[r2SCAN with HSE06 band edges] UO2Cl2 [Pnma], H(i) center: photoluminescence linewidth at 300 K for recombination of a conduction-band electron with the defect in charge state +1 = 0.47 eV
[r2SCAN] PaNiRh2 [P4/mmm]: EFG tensor eigenvalue Vzz for Ni = -3.94 ×10²¹ V/m², quadrupole asymmetry parameter for nickel = 0.00, unsigned quadrupole coupling constant (QCC) of Ni = 15.4 MHz, maximum nickel nuclear quadrupole resonance (NQR) frequency = 7.72 MHz, EFG tensor eigenvalue Vzz for Rh = -11.6 ×10²¹ V/m², quadrupole asymmetry parameter for rhodium = 0.15
[PET-MAD-S 1.6 (machine-learned potential)] ordered PdSe0.875S0.125 [P1]: polycrystalline transverse sound velocity = 1.758 km s⁻¹, elastic-constant Debye temperature TD = 219.8 K
[r2SCAN] CaIr6In6 [Immm]: CIELAB lightness L* = 80, CIELAB a* (+ red, − green) = -3, yellowness (b*) = 7, CIELAB chroma C* = 7
[r2SCAN] NbO2F [Imma]: average Bader volume per Nb atom = 9.2 Å3, average Bader volume per O atom = 16.6 Å3, average Bader volume per F atom = 15.1 Å3
[HSE06+BSE] LaScO3 [R-3], same cell size and shape as LaYO3 (remark: doubtful): ground-state direct-exciton binding energy = 0.721 eV, lowest optically allowed excitonic transition energy = 4.749 eV, index of refraction at 589 nm (excitons included) = 2.156; vs lab value: LaScO3 (Pnma): refractive index 2.15 (film, ellipsometry at 400 nm)
[r2SCAN] BaCa2Pt [Cmcm]: electron occupation of the 5p subshell per barium atom = 6.0, Ba 5p-band center vs. EF (occupied states) = -14.19 eV, electron occupation of the 5d subshell per platinum atom = 9.5, Pt 5d-band center vs. EF (occupied states) = -3.05 eV
[r2SCAN] Ac2(CN2)Se2 [C2/m]: heat of formation = -1.63 eV per atom